Calculated properties

monoclinic KCdInCl4 (space group P21/m) was studied in r2SCAN+rVV10, where its formation energy relative to the convex hull equals 95 meV per atom, its cohesive energy of the solid equals 2.94 eV per atom and its density equals 3.27 g/cm³.
rhombohedral CaLa2Co9 (space group R-3m) was studied in r²SCAN, where its magnetization M equals 1.03 μB/atom.
monoclinic Mg2HfNbN4 (space group P2/m) was studied in r²SCAN, where its Drude plasma energy ħΩ_p equals 4.02 eV, its rms Fermi velocity ⟨v_F²⟩^(1/2) equals 5.54 ×10⁵ m/s, its electrical resistivity times electron MFP equals 17.4 ×10⁻¹⁶ Ω m², its plasma frequency along the direction where it is lowest equals 2.92 eV, its largest principal plasma frequency equals 4.88 eV and its ρλ along the most favorable axis equals 12.1 ×10⁻¹⁶ Ω m².
cubic Cu2Se (element: Cu, temperature: 600, vacancies: 0) was studied in PET-MAD corrected by r2SCAN, by classical dynamics, where its base-10 logarithm of the tracer self-diffusion coefficient of copper at 600 K with no defects introduced (value or upper bound) equals -4.83 log₁₀ of cm²/s and its Ea for Cu diffusion (perfect lattice, DFT-corrected MLIP-MD) equals 0.16 eV.
cubic Ba3GeO (space group Pm-3m) was studied in LDA, where its formation enthalpy equals -1.44 eV per atom.
Within r²SCAN, CaNiN (space group P4/mmm) (-0.8% uniaxial strain along [001]) is found to have a computed energy gap of 0.00 eV.
Within GGA-PBEsol, orthorhombic Zr2S (space group Pnnm) is found to have a ρ (I ∥ a) at 300 K of 170 μΩ-cm, a ρb(300 K) of 140 μΩ-cm and a c-axis resistivity at 300 K of 80 μΩ-cm.
silver iodide (110) on top of InGaSb2(112) [zincblende (110)], fit 2 was studied in r2SCAN+rVV10 with HSE06 band edges (remark: not checked against measurements), where its valence band step from InGaSb2 to AgI equals -1.23 eV and its conduction band step from InGaSb2 to AgI equals 0.93 eV.
hexagonal NaBaP (space group P-62m) was studied in r2SCAN+rVV10, where its one-dimensional rms displacement of Na atoms at 298 K equals 0.134 Å, its one-dimensional rms displacement of Ba atoms at 298 K equals 0.108 Å and its one-dimensional rms displacement of P atoms at 298 K equals 0.104 Å.
orthorhombic Ti5Ga3 (space group Cmmm) was studied in rSCAN, where its average DOS within approximately ±0.2 eV of the Fermi level equals 0.863 states/eV per atom.
orthorhombic CsS4 (space group Pbcm) was studied in diffusion Monte Carlo on cohesion (with LDA's fixed nodes), where its diffusion Monte Carlo cohesive energy equals 2.929 eV per atom.
Within r²SCAN, hexagonal DyPtIn (space group P-62m) is found to have a formation enthalpy of -1.15 eV per atom.
Within GGA-PBEsol, neutral antisite nickel on the rhodium sublattice (NiRh) (next to 8 Ni and 4 Rh) in tetragonal Rh3Ni2 (space group I4/mmm) (calculated in a cell of 25 atoms) (remark: doubtful: the cells may be in different spin or electronic states, so their differences needn't come from the stated change) is found to have an average DOS within approximately ±0.4 eV of the Fermi level of 1.752 states/eV per atom.
Within r2SCAN+rVV10, monoclinic Rb3CeAc2Se6 (space group C2/m) is found to have a local magnetic moment on Ce of 1.02 μB.
Within r2SCAN+U, Ag2CuFeO4 (space group P2/m) is found to have an atomic volume of 12.1 Å³ per atom.
Within GFN1-xTB (tight binding), W3MoS3Se5 (space group P3m1) (-2% biaxial strain in the (0001) plane) (remark: doubtful: it relaxed to a cell whose proportions differ from the given one's by over 8%) is found to have an atomic volume of 17.6 Å³ per atom.
Within r²SCAN, substitutional C on Ge or Si sites at the Ge/Si(111) interface (1.95×10¹⁴/cm²) is found to have an E(impurity at interface) − E(impurity in bulk Si) of -0.03 eV, an E(impurity at interface) − E(impurity in bulk Ge) of -0.23 eV and a transfer energy from bulk Si to bulk Ge of 0.20 eV.
BaPdS2 (space group Cmcm) (-3% biaxial strain in the (001) plane, other dimensions held) was studied in optB88-vdW (remark: doubtful: the gap is so narrow that the bands may be inverted), where its conduction-band effective mass equals 0.49 m₀.
fcc PdH was studied in r2SCANh, where its compression modulus equals 191 GPa. Experiment gives PdH (Fm-3m) a bulk modulus of 159 GPa (X-ray diffraction to 100 GPa).
Within r2SCAN+DMFT at 600 K with a fixed double counting, MoMnAs2 (space group P21/m) (double counting: fixed, bands: r2scan, kelvin: 600) is found to have a spectral weight on magnetic ions normalised to the total at the poorer edge of the DMFT energy gap, assigned 0 if there is no gap or a broad band sets it of 0.00 % and a site-averaged persistent magnetic moment μ_Mn in DMFT of 3.22 μB.
cubic Cr3B7O13Cl boracite was studied in r2SCAN+U, where its minimum boron–oxygen bond distance d_min equals 1.43 Å, its minimum chromium–oxygen bond distance d_min equals 2.06 Å and its minimum chromium–chlorine bond distance d_min equals 3.03 Å.
Within HSE06, monoclinic Li2UHf2S6 (space group C2/m) is found to have a computed energy gap of 0.00 eV.
Within GGA-PBEsol, orthorhombic TaWNiCu (space group Pmmm) is found to have an atomic volume of 13.7 Å³ per atom.
Within r²SCAN, the rhombohedral Mg9In14GeS32(11-20) surface (space group R3m) is found to have a surface formation energy of 0.70 J/m².
Within r2SCAN+rVV10, monoclinic PdRhTe4 (space group P2/m) is found to have a formation enthalpy of -0.41 eV per atom.
tetragonal Sr2Ir2InSi (space group P4mm) was studied in HSE06, where its lowest optical-branch frequency at the BZ center (negative for an imaginary mode) equals 92.00 cm^-1.
A carbon dopant on an oxygen site (CO) in K-phase YSiO2N (space group C2/c) (8f (0.16, 0.48, 0.7)) was studied in DD-RSH-CAM (remark: By its imaginary polar vibration the perfect crystal would distort at 0 K, and these numbers are for the undistorted form), where its (4+/2+) charge transition level above the VBM equals 2.53 eV, its (4+/2+) charge transition level below the CBM equals 4.58 eV, its (2+/+) charge transition level above the VBM equals 3.20 eV, its (2+/+) charge transition level below the CBM equals 3.90 eV, its (-/2-) charge transition level above the VBM equals 4.01 eV and its (-/2-) charge transition level below the CBM equals 3.10 eV.
Within r2SCAN with HSE06 band edges, a beryllium vacancy (VBe) in tetragonal MgBeSi2P4 (space group I-4) is found to have a (2+/+) charge transition level above the VBM of 0.63 eV, a (2+/+) charge transition level below the CBM of 1.34 eV, a (-/2-) charge transition level above the VBM of 1.15 eV and a (-/2-) charge transition level below the CBM of 0.83 eV.
A magnesium dopant on a copper site (MgCu) in stannite Cu2HgSnS4 was studied in HSE06 (remark: further charges may be stable), where its (+/0) charge transition level above the VBM equals 0.69 eV and its (+/0) charge transition level below the CBM equals 0.00 eV.
Within r2SCAN+rVV10, R-3m RbLaS2(0001) on P63/mmc MoSe2(0001) is found to have a W_sep of 0.203 J/m², a shortest interatomic distance across the interface of 3.48 Å and a potential step due to the interface dipole of -1.74 eV.
Within r2SCAN+rVV10, a neutral N vacancy in Ti3SiCN (space group P-3m1) (48-atom cell, from the pure elements) is found to have an E_form of 3.91 eV.
the tetragonal Sc5SiSe4(100) surface (space group I4/m) (terminated by Se over Sc) was studied in r²SCAN, where its WF equals 2.92 eV.